Calculated properties

| Compound | Space group | Case | Theory | Remark | Result | experiment |
|---|---|---|---|---|---|---|
| ZnFeOF3 | P2_1/m | temperature: 300 | r²SCAN+U | - | 4-phonon to total scattering rate ratio τ_4ph⁻¹/τ_tot⁻¹ for heat-carrying modes (phonon BTE, r2SCAN+U, 300 K) 12.1 %; thermal-conductivity-weighted median phonon mean free path Λ50 at 300 K (Boltzmann transport, r2SCAN with Hubbard U) 7.6 nm | - |
| Sc3Ru2Ga | P4/mmm | - | r²SCAN | - | main component Vzz of the EFG tensor at Ru 1.89 ×10²¹ V/m²; Ru quadrupolar asymmetry parameter ηQ 0.00; absolute value of the nuclear quadrupole coupling constant of ruthenium 21.0 MHz; highest nuclear quadrupole resonance frequency of ruthenium 6.30 MHz; main component Vzz of the EFG tensor at Ga -2.82 ×10²¹ V/m²; Ga quadrupolar asymmetry parameter ηQ 0.00 | - |
| BaSr2MgSi2O8 | P-3m1 | Eu substitutional on Sr | HSE | - | E(+1/0) - E_VBM 2.61 eV; E_CBM - E(+1/0) 4.05 eV | - |
| BaSrCa2Rh | P4/mmm | - | r²SCAN | - | Ba 5p electron count per atom (filled states) 6.0; centroid of the occupied Ba 5p PDOS (EF = 0) -14.80 eV; Rh 4d electron count per atom (filled states) 9.1; centroid of the occupied Rh 4d PDOS (EF = 0) -1.71 eV | - |
| Fe10O11 | P-1 | (101)-oriented surface, outermost layer O, subsurface Fe | r²SCAN+U | - | surface formation energy 0.84 J/m² | - |
| TlAgFe2Cl8 | R-3 | - | r²SCAN+U+rVV10 | - | mean local plus induced spin moment per Fe atom 5 μ_B | - |
| Ta3Nb4Mn | P4/mmm | - | r²SCAN | - | mean Bader charge on tantalum atoms -0.10 e; mean Bader charge on niobium atoms 0.18 e; mean Bader charge on manganese atoms -0.42 e | - |
| Li4RaN2 | I4_1/amd | - | HSE | - | calculated energy band gap 1.01 eV | - |
| TiO$_2$-doped SiO$_2$ glass (8 mol% TiO$_2$) | - | - | r²SCAN+rVV10 | a learned potential made the glass; this method failed its lab check; its conductivities tend to be low | Allen–Feldman κ at 100 K 0.463 W/m·K; Allen–Feldman κ at 150 K 0.641 W/m·K; Allen–Feldman κ at 200 K 0.763 W/m·K; Allen–Feldman κ at 250 K 0.851 W/m·K; Allen–Feldman κ at 400 K 1.01 W/m·K; Allen–Feldman κ at 500 K 1.06 W/m·K | - |
| Zr2Rh4Zn3 | C2/m | - | r²SCAN | - | Zr 4d electron count per atom (filled states) 3.1; centroid of the occupied Zr 4d PDOS (EF = 0) -2.98 eV; Rh 4d electron count per atom (filled states) 8.5; centroid of the occupied Rh 4d PDOS (EF = 0) -2.68 eV; Zn 3d electron count per atom (filled states) 10; centroid of the occupied Zn 3d PDOS (EF = 0) -7.24 eV | - |
| Ti2MoC3 | Immm | (001)-oriented surface | r²SCAN | - | WF 3.85 eV | - |
| TaNbS | P4mm | - | rVV10 | - | volume 17.9 Å³/atom | - |
| Y2CuZn | P4/mmm | - | r²SCAN | - | average atomic basin volume of yttrium from Bader analysis 17.1 Å3; average atomic basin volume of copper from Bader analysis 25.6 Å3; average atomic basin volume of zinc from Bader analysis 26.9 Å3 | - |
| NiSi64 | R-3m | Cd substitutional on Si | the study of a defect (r²SCAN, against HSE06's band edges) | - | E_f(defect) at EF = (EV + EC)/2 for the most favorable chemical potentials 1.96 eV | - |
| CaNiAsH2 | P6_3/mmc | - | r²SCAN | - | volume-normalised absorption cross-section of a small spherical particle in water over 400–700 nm 22 μm²/μm³; volume-normalised absorption cross-section of a small spherical particle in water over 700–1350 nm 12 μm²/μm³ | - |
| Cu5CoPt2Ni6 | Cm | - | GGA-PBEsol | - | ΔEf 0.03 eV per atom | - |
| BaCrF5 | P2_12_12_1 | (110)-oriented surface | HSE06, as a correction to r²SCAN+rVV10 | - | HSE06 depth of the valence band maximum below the vacuum level 8.42 eV; depth of the HSE06 conduction band minimum below the vacuum level 2.55 eV | - |
| KIrS2 | R3m | +3% uniaxial strain parallel to [0001] | HSE | without LO-TO splitting | highest optical phonon frequency at Γ 347 1/cm | - |
| CsTl | Fddd | - | r²SCAN | - | bulk-to-shear modulus ratio 1.93; longitudinal wave speed cL 1.72 km/s; shear sound velocity 0.95 km/s; Debye velocity 1.06 km/s; T_Debye 87 K; minimum phonon thermal conductivity 0.15 W/m·K | - |
| PbSe | Pm-3m | at 4 GPa | DFT-LDA | - | volume 23.2 Å³/atom | PbSe (Fm-3m) at ambient pressure: volume = 28.45 Å³/atom (120 K, diffraction) |
| ScPdSi | Pnma | - | r²SCAN | - | plasma frequency ωp 3.2 eV; vF,rms 0.36 ×10⁶ m/s; Allen–Dynes logarithmically averaged phonon energy 14 meV; λ-weighted rms phonon frequency √⟨ω²⟩ 19 meV; λ⟨(ħω)²⟩ 220 meV²; λ-weighted median phonon energy 14 meV | - |
| Ag5MgSbO6 | P-31c | - | r²SCAN | - | closest Sb–O contact distance 2.01 Å; closest Ag–O contact distance 2.12 Å; closest Mg–O contact distance 2.12 Å | - |
| BiTa3O9 | P2_1/m | - | r²SCAN | - | electron effective mass along [010] 0.63 m_0; effective electron mass m*e (∥ [10−1]) 1.1 m_0; conduction-band effective mass at 23° from [101] 3.0 m_0 | - |
| BaIn2Ga2 | I4/mmm | - | r²SCAN | - | Ga 4s electron count per atom (filled states) 1.1; centroid of the occupied Ga 4s PDOS (EF = 0) -6.64 eV; Ga 4p electron count per atom (filled states) 2.4; centroid of the occupied Ga 4p PDOS (EF = 0) -2.98 eV | - |